r2SCAN run on Nb5GeB2 (I4/mcm) finished: average QTAIM atomic volume of Nb = 14.7 Å^3, average QTAIM atomic volume of Ge = 19.0 Å^3, average QTAIM atomic volume of B = 11.3 Å^3
r2SCAN run on Tl2Ni3Se4 (Fmmm) finished: energy above the hull (EAH) = 9 meV atom⁻¹, cohesion energy = 3.52 eV per atom, calculated density = 7.33 g cm⁻³, ΔE_f with SOC = -0.348 eV per atom
r²SCAN+rVV10 run on Cs₂PaNpSe₄ (P2/m) finished: electronic DOS at the Fermi energy = 0.34 per eV per atom
HSE06 run on glassy hafnium-silicon-oxygen (16.7 at.% Hf, 16.7 at.% Si and 66.7 at.% O), W atom occupying a Hf site (remark: this method missed its lab check; a learned potential made the glass) finished: standard deviation of the site distribution of vertical levels for the +2 to +1 transition, referenced to the valence band top = 0.19 eV, standard deviation of the site distribution of vertical levels for the +1 to +2 transition, referenced to the valence band top = 0.28 eV, standard deviation of the site distribution of vertical levels for the +1 to 0 transition, referenced to the valence band top = 0.28 eV, standard deviation of the site distribution of vertical levels for the 0 to +1 transition, referenced to the valence band top = 0.22 eV, standard deviation of the site distribution of vertical levels for the -1 to 0 transition, referenced to the valence band top = 0.29 eV
HSE06 run on FePt₅(110) (P4/mmm), d_slab = 7.7 Å finished: calculated band gap = 0.0 eV
PBEsol run on CrTiSi₂C₄ (P3m1) finished: bulk elastic modulus = 197 GPa
r2SCAN run on Ta₃TcS₆ (P6₃22) finished: modulus of elasticity in shear = 91 GPa, Young's modulus = 220 GPa
r2SCAN run on BaMg₈Al₄ (I4/mmm), neutral interstitial Ba, 52-atom simulation cell, with respect to the elemental phases finished: ΔE_f = 3.1 eV
LDA run on MgScZr (P4/nmm) finished: electronic DOS in a window of about ±0.4 eV centered on the Fermi energy = 1.010 states/eV per atom
PBEsol run on VMoGe4 (Cmmm), 1 + 1 superlattice finished: bulk elastic modulus = 164 GPa
PBEsol run on ScInS₂ (P3̄m1) finished: bulk elastic modulus = 53 GPa
r²SCAN+U run on CsUI6 (R-3) finished: heat of formation = -1.1 eV per atom
HSE06 run on ordered Mg₀.₇₅Hg₀.₂₅Se (Pmn2₁), Se-on-Hg antisite defect finished: E(2+/+) - E_VBM = 0.38 eV, E_CBM - E(2+/+) = 2.19 eV, E(+/0) - E_VBM = 0.72 eV, donor ionization energy (+/0) = 1.84 eV, E(0/2-) - E_VBM = 1.94 eV, E_CBM - E(0/2-) = 0.63 eV
r²SCAN+rVV10 run on bcc niobium(100) covered by tetragonal Hf₂Ge(101), fit 3 finished: work of interfacial separation = 3.93 J m⁻², minimum interfacial distance = 2.53 Å, Φ(Hf₂Ge) − Φ(Nb) = -0.0146 eV
r2SCAN run on LaNbO₄ (Cmc2₁) finished: energy above the hull (EAH) = 33 meV atom⁻¹, cohesion energy = 7.01 eV per atom, calculated density = 5.98 g cm⁻³ [expt.: LaNbO4 (monoclinic, C2/c): density = 5.906 g/cm³ (powder, X-ray density, XRD unit cell)]
GFN1-xTB (tight binding) run on In6PAs4Sb (Pmm2) finished: mean atomic volume = 29 Å³ per atom
r²SCAN+rVV10 run on Ca₂Ge₂Sb (P4/mbm) finished: average QTAIM atomic volume of Ca = 14.5 Å^3, average QTAIM atomic volume of Ge = 29.1 Å^3, average QTAIM atomic volume of Sb = 35.5 Å^3
r2SCAN run on NiAl3Si2O10 (P-1) finished: calculated band gap = 1.1 eV
HSE06 + SOC run on Ag₃CuIn₄Te₈ (P4̄), n-type carriers finished: Seebeck coefficient α for a doping density of 1e+18/cm³ at 600 K = -273 μV K⁻¹, Seebeck coefficient α for a doping density of 1e+19/cm³ at 600 K = -114 μV K⁻¹, Seebeck coefficient α for a doping density of 1e+20/cm³ at 600 K = -59 μV K⁻¹
r²SCAN+D3(BJ)-ATM run on KTlAgTaSe4 (I222) (remark: without LO-TO splitting) finished: highest-frequency Γ mode without LO–TO splitting = 269 cm-1
HSE06 + SOC run on AuP (Imma), valence-band holes finished: Seebeck coefficient α for a doping density of 1e+18/cm³ at 600 K = 724 μV K⁻¹, Seebeck coefficient α for a doping density of 1e+19/cm³ at 600 K = 525 μV K⁻¹, Seebeck coefficient α for a doping density of 1e+20/cm³ at 600 K = 327 μV K⁻¹, Seebeck coefficient α for a doping density of 1e+21/cm³ at 600 K = 135 μV K⁻¹
r2SCAN run on Ca₂BN₂H (Pnma) finished: mean atomic volume = 14 Å³ per atom [expt.: volume = 14.04 Å³/atom (diffraction)]
r²SCAN with HSE06 band edges run on PbTi₃O₇ (P2₁/m), interstitial H atom (remark: further charges may be stable) finished: E(+/-) - E_VBM = 2.97 eV, E_CBM - E(+/-) = 0.34 eV
r²SCAN with HSE06 band edges run on half-Heusler ScNiBi, interstitial H atom, at the chemical potential limit most favorable to the defect (remark: further charges may be stable) finished: charge-state +1 formation energy (E_F at the VB maximum) = 1.47 eV, charge-state -1 formation energy (E_F at the VB maximum) = 1.88 eV